Calculated properties

With HSE06, we obtain for SrAuSi2P3 (P21/m, monoclinic) a volume of 22.4 Å³ per atom. In experiments on BaF2 (Fm-3m), the volume is 19.86 Å³/atom (diffraction). With r2SCAN, we obtain for cubic BaF2 (Fm-3m) (started as C2/m) a volume of 19.8 Å³ per atom. With r2SCAN, we obtain for ordered Ga0.5Al0.5Bi (R3m, rhombohedral) a volume of 32.1 Å³ per atom. Calculations on a random alloy of HfS1.778Se0.222 (P-3m1) with r2SCAN+rVV10 yield a volume of 22.7 Å³ per atom. With r2SCANh, we obtain for TiTeO4 (Pna21) a volume of 11.9 Å³ per atom. With r2SCAN, we obtain for Al2SiS (I-42d, tetragonal) a volume of 21.6 Å³ per atom. With r2SCAN+rVV10, we obtain for Ba2Pt (P-3m1, trigonal) a volume of 44.6 Å³ per atom. With MEAM (force field), we obtain for Co2MnFe (P4/mmm) a volume of 11.5 Å³ per atom.